Simulation summary

| Compound | Symmetry | System | Theory | Result | expt. |
|---|---|---|---|---|---|
| BaV2O5(SeO3) | Pnma, #62 | - | GGA-PBE | calculated minimum vertical gap between the valence and conduction bands 1.87 eV | band gap 2.13 eV (powder, UV-vis diffuse reflectance) |
| Ba2CuMn(P2O7)2 | P1 | - | HSE | calculated minimum vertical gap between the valence and conduction bands 2.63 eV | - |
| CsAg2GaF6 | R-3, #148 | - | HSE | calculated minimum vertical gap between the valence and conduction bands 4.30 eV; calculated SOC-corrected band gap 4.19 eV; calculated min. direct gap (incl. SOC) 4.19 eV | - |
| BaSiN2 | Cmce, #64 | - | HSE | calculated minimum vertical gap between the valence and conduction bands 4.30 eV; mass per unit volume 5.30 g cm⁻³; decomposition energy (negative if stable) -130 meV per atom | optical gap 4.1 eV (roughly, at an unstated temperature) |
| C13H12O5 | P21 | - | HSE | calculated minimum vertical gap between the valence and conduction bands 4.63 eV; calculated SOC-corrected band gap 4.63 eV | - |
| Ge11Si3Se20S8 | P222 | - | HSEsol | calculated minimum vertical gap between the valence and conduction bands 2.21 eV; calculated SOC-corrected band gap 2.06 eV; mass per unit volume 2.71 g cm⁻³; decomposition energy (negative if stable) 48 meV per atom | - |
| Cr2VS4 | Cm, #8 | - | HSE | calculated minimum vertical gap between the valence and conduction bands 1.21 eV | - |
| zinc-blende copper(I) chloride | - | - | r2SCAN0 | calculated minimum vertical gap between the valence and conduction bands 3.35 eV | band gap 3.4 eV |
| K2TlI3 | Immm, #71 | - | HSE | calculated minimum vertical gap between the valence and conduction bands 4.04 eV; calculated SOC-corrected band gap 3.50 eV; calculated min. direct gap (incl. SOC) 3.51 eV | - |
| YSc5N6 | C2/m, #12 | - | r²SCAN | calculated minimum vertical gap between the valence and conduction bands 1.16 eV | - |
| RbPbVO4 | P2_1/m, #11 | - | r²SCAN | calculated minimum vertical gap between the valence and conduction bands 3.96 eV; calculated SOC-corrected band gap 3.62 eV | - |
| Fr2PdF5 | P4/mmm, #123 | - | HSE | calculated minimum vertical gap between the valence and conduction bands 3.01 eV | - |
| Cs2RbFe(CN)6 | P21/c | - | HSE | calculated minimum vertical gap between the valence and conduction bands 3.15 eV | - |
| KPbVBr6 | P-31c | - | r2SCAN+U+rVV10 | calculated minimum vertical gap between the valence and conduction bands 1.16 eV; calculated SOC-corrected band gap 1.07 eV | - |
| barium magnesium tantalate | P-3m1, #164 | using the r²SCAN-relaxed structure | QSGW with the vertex | calculated minimum vertical gap between the valence and conduction bands 6.50 eV | - |
| RbNTeO3F4 | P-1, #2 | - | HSE | calculated minimum vertical gap between the valence and conduction bands 5.45 eV; calculated SOC-corrected band gap 5.42 eV; calculated min. direct gap (incl. SOC) 5.44 eV | - |